Simulation summary

Q: What does DFT-LDA give for a (100)-oriented TiMo6 surface (Fmmm) (7.8-Å-thick slab) (remark: doubtful: it includes the strain energy of another functional's geometry)?
A: The E_surf is 3.6 J m-2.

Task: estimate the r2SCAN meta-GGA result for Sr2MgRh4Ge3 (P-4m2).
Answer: unscreened intraband plasma energy 3.76 eV, smallest eigenvalue of the unscreened plasma frequency tensor 3.60 eV, lowest plasmon energy 14.02 eV, −Re(ε)/Im(ε) at a wavelength of 633 nm 0.20, solar absorptance α_s (opaque) 41 % and luminous transmittance T_lum for a 10 nm thin film 29 %

Task: estimate the r2SCAN+U result for Y24Cu7RuO48 (P1).
Answer: V/N 13 Å³/atom

Q: What does r2SCAN meta-GGA give for Ti2Ni4Ga3 (C2/m)?
A: The plasma frequency ω_p is 2.57 eV, the √⟨v_F²⟩ is 2.38 ×10⁵ m/s, the ρ_0λ product is 19.7 ×10⁻¹⁶ Ω m², the lowest plasma frequency ω_p is 2.49 eV, the ω_p,max is 2.64 eV and the resistivity–mean free path product along the best axis is 18.1 ×10⁻¹⁶ Ω m².

Q: What does DD-RSH-CAM give for a H interstitial in NaPr(SeO4)2 (P-1) (remark: 4f levels left out)?
A: The (+/−) transition level above the valence band is 5.11 eV and the (+/−) transition level below the conduction band is 3.35 eV.

Task: estimate the r2SCAN meta-GGA result for Ag3GaAl3 (P63/m).
Answer: spectral width of the hyperbolic regime 0.00 eV and average interband ε₂ between 800 and 2500 nm 88

Q: What does r2SCAN meta-GGA give for Mg4Pd7Ga6 (Im-3m)?
A: The partial DOS of Pd 4d states at E_F per eV and Pd atom is 0.17, the partial DOS of Ga 4s states at E_F per eV and Ga atom is 0.10 and the partial DOS of Ga 4p states at E_F per eV and Ga atom is 0.48.

Task: estimate the r2SCAN+rVV10 result for a Ti(0001) [P63/mmc]/Ti2AlN(0001) [P63/mmc] junction.
Answer: ideal work of separation 4.83 J m-2, shortest interatomic distance across the interface 2.90 Å and work function difference (Ti minus Ti2AlN) -0.262 eV

Q: What does r2SCAN meta-GGA give for Co5Ir (Cmmm)?
A: The 11 component of the elastic stiffness tensor in Voigt notation is 280 GPa, the 12 component of the elastic stiffness tensor in Voigt notation is 174 GPa, the 13 component of the elastic stiffness tensor in Voigt notation is 166 GPa, the 22 component of the elastic stiffness tensor in Voigt notation is 287 GPa, the 23 component of the elastic stiffness tensor in Voigt notation is 182 GPa and the 33 component of the elastic stiffness tensor in Voigt notation is 276 GPa.

Q: What does r2SCAN+rVV10 give for HgZnTe2 (R3m)?
A: The specific heat capacity at constant volume c_V (T = 298 K) is 0.186 J g⁻¹ K⁻¹.

Task: estimate the DFT (PBEsol) result for aluminum niobate (AlNbO4) (I41md).
Answer: lowest Γ-point phonon frequency excluding acoustic modes (imaginary reported as negative) 64.88 cm^-1, ε_∞ (isotropic average) 5.253, average lattice thermal conductivity at 300 K 6.143 W/m·K, in-plane (⊥ c) lattice thermal conductivity at 300 K 6.415 W/m·K, c-axis component of the lattice thermal conductivity tensor at 300 K 5.600 W/m·K and direction-averaged lattice contribution to the thermal conductivity at 300 K with every element isotopically pure 6.145 W/m·K
As measured, AlNbO4 (C2/m) has a thermal conductivity of 2 W/(m K) (polycrystal, 90.6% dense, 298 K, laser flash with DSC heat capacity).

Task: estimate the r2SCAN+rVV10 result for Y8Ge3SbTe4 (R-3m).
Answer: total DOS at the Fermi energy calculated with SOC 0.17 per eV per atom

Q: What does r2SCAN+U give for Ba2SrCu2HgO6 (P4/mmm)?
A: The formation energy per atom is -1.9 eV per atom.

Task: estimate the r2SCAN+rVV10 result for P63/mmc Sc2O2S(0001) on R-3c Al2O3(0001).
Answer: ideal work of separation 1.40 J m-2, shortest interatomic distance across the interface 1.81 Å and interface dipole (ID) -0.79 eV

Task: estimate the r2SCAN+rVV10 result for HgGaAlSiAs4 (P-421m).
Answer: mass density 5.61 g/cc, energy relative to competing phases 25 meV/atom and cohesive energy 3.35 eV per atom

Q: What does r2SCAN meta-GGA give for silica (SiO2) (Cc) (remark: signs depend on the cell's orientation)?
A: The r11 (electronic contribution) is -0.37 pm/V, the r21 (electronic contribution) is 0.22 pm/V, the r31 (electronic contribution) is 0.18 pm/V, the r53 (electronic contribution) is 0.18 pm/V, the r62 (electronic contribution) is 0.22 pm/V and the r23 (electronic contribution) is 0.11 pm/V.